According to r²SCAN, Na4TbY3S8 [R-3m] has a hole mass (in the ab plane) of 0.91 m_e and a hole mass (along c) of 2.1 m_e.

At the BLYP level, ScCo2 [Fd-3m] shows a volume of 14 Å³ per atom. In the lab, it shows a volume of 13.63 Å³/atom (diffraction).

At the r2SCAN+rVV10 shifted to the HSE06 gap level, NpHBr2 [P63/mmc] shows a refractive index at 589 nm (across c) of 2.16 and a refractive index at 589 nm (along c) of 2.05.

At the PBEsol + SOC level, SrHg2In2 [I4/mmm] shows a plasma energy of 5.3 eV, a root mean square Fermi speed of 0.87 ×10⁶ m/s, a states of both spins at Fermi level of 0.37 per eV per atom, an electron phonon coupling lambda of 0.49, a transport electron phonon coupling of 0.47 and a phonon energy below which half of the transport coupling lies of 5.7 meV.

According to PBEsol, Pt3Au [R-3m] (remark: doubtful: it relaxed to a cell whose proportions differ from the given one's by over 8%) has a density of states within about 0.4 eV of the Fermi level of 1.160 states/eV per atom.

At the r²SCAN level, RbSbB2O6 [Cc] shows an energy above hull of 0.0 meV/atom, a cohesive energy of 5.48 eV/atom, a density of 4.21 g/cm³ and a formation energy with spin-orbit coupling of -2.204 eV/atom.

At the r2SCAN, from the Fermi surface level, ZnAl4 [R-3m] shows a mean plasma frequency of 10.61 eV.

At the r2SCAN+rVV10 level, MgAl2S4 [R-3m] shows a vibrational free energy (50 K) of 51 meV/atom, a vibrational free energy (100 K) of 49 meV/atom, a vibrational free energy (200 K) of 38 meV/atom, a vibrational free energy (298 K) of 19 meV/atom, a vibrational free energy (600 K) of -81 meV/atom and a vibrational free energy (1000 K) of -270 meV/atom.

At the r2SCAN + SOC level, n-type carriers in Mg4TeSe2S [P-4m2] shows a highest power factor over relaxation time (600 K) of 11 ×10¹⁰ W/(m K² s) and a highest power factor over relaxation time (900 K) of 23 ×10¹⁰ W/(m K² s).

According to r2SCAN+rVV10, amorphous Hf59Al41 oxynitride with 42% N (remark: a learned potential made the glass) has a harmonic heat capacity (100 K) of 0.122 J/(g K), a harmonic heat capacity (150 K) of 0.187 J/(g K), a harmonic heat capacity (200 K) of 0.241 J/(g K), a harmonic heat capacity (250 K) of 0.285 J/(g K), a harmonic heat capacity (300 K) of 0.318 J/(g K) and a harmonic heat capacity (400 K) of 0.362 J/(g K).

At the r²SCAN level, TaCrPt6 [P4/mmm] shows an interband ε2 (0.5 eV) of 54, an interband ε2 (0.75 eV) of 40, an interband ε2 (1 eV) of 30, an interband ε2 (1.25 eV) of 44, an interband ε2 (1.5 eV) of 45 and an interband ε2 (2 eV) of 31.

According to r²SCAN, RbTl2F8 [C2/m] has a net spin moment (with spin-orbit coupling) of 1.00 μB per formula unit.

According to r2SCAN+rVV10, C9H7AgBF4N7 [P21/m] has an electron density of states mass of 5.9 m_e, an effective density of conduction states at 300 K of 3.6e+20 per cm³, a distance to the next conduction band of 0.00 eV, a hole mass of 4.2 m_e, a hole density of states mass of 8.5 m_e and an effective density of valence states at 300 K of 6.2e+20 per cm³.

At the TASK level, KLi2BP2 [I4/mmm] shows a calculated smallest direct gap of 2.623 eV.

At the r²SCAN level, TiTa2Ge6 [C222] (+2.4% uniaxial strain along [001], other dimensions held) (remark: doubtful) shows an energy relative to the unstrained cell of 9.977 meV/atom.

According to r²SCAN, Sb at the S position (Sb_S) (site 1 of 2) in a sheet of ZrTiSnS6 (on 1 of 24 sublattice sites) has a substitution energy of 1.9 eV.

According to HSE06, Cu3Mo2O8(OH)2 [P-1] has a sizes of the largest moments within atomic spheres (Cu) of 0.78 μB.

At the r²SCAN level, Cd3SnTe4 [Pm-3m] shows a lattice constant a of 6.142 Å, a density of 6.926 g/cm³, a mean distance to the nearest neighbour of 3.071 Å, a shortest distance from Cd to its first shell of neighbours of 3.071 Å and a longest distance from Cd to its first shell of neighbours of 3.071 Å.

According to rev-vdW-DF2, 1T-PdTe2 has a share of the equilibrium shape on its main form of face of 32 %, an elongation of the equilibrium shape of 1, a sphericity of the equilibrium shape of 0.89 and a formation energy of a 5 nm particle of -0.225 eV per atom.

According to r²SCAN, Mn6Ga2CN [Fm-3m] has a quadrupole coupling size (Ga) of 8.11 MHz, a highest NQR line (Ga) of 4.06 MHz, a field gradient Vzz (C) of 0.17 ×10²¹ V/m², a field gradient's asymmetry (C) of 0.00, a field gradient Vzz (N) of -0.21 ×10²¹ V/m² and a field gradient's asymmetry (N) of 0.00.

According to r²SCAN, MgHfN2 [R-3m] has a volume of 11 Å³ per atom.

At the HSE06 level, CuPd3O8 [C2/m] shows a calculated band gap of 0.9 eV.

According to r²SCAN, NbRuPd [Cmcm] has a shear modulus of 61.3 GPa, a Young's modulus of 169 GPa, a Poisson ratio of 0.38, a density of 10.8 g/cm³, a hydrostatic bulk modulus of 230 GPa and a universal anisotropy index of 2.5.

According to r2SCAN+rVV10, Rb5OIBr2 [Immm] has a field gradient Vzz (O) of -1.70 ×10²¹ V/m², a field gradient's asymmetry (O) of 0.51, a quadrupole coupling size (O) of 1.05 MHz, a highest NQR line (O) of 0.302 MHz, a field gradient Vzz (I) of 3.63 ×10²¹ V/m² and a field gradient's asymmetry (I) of 0.32.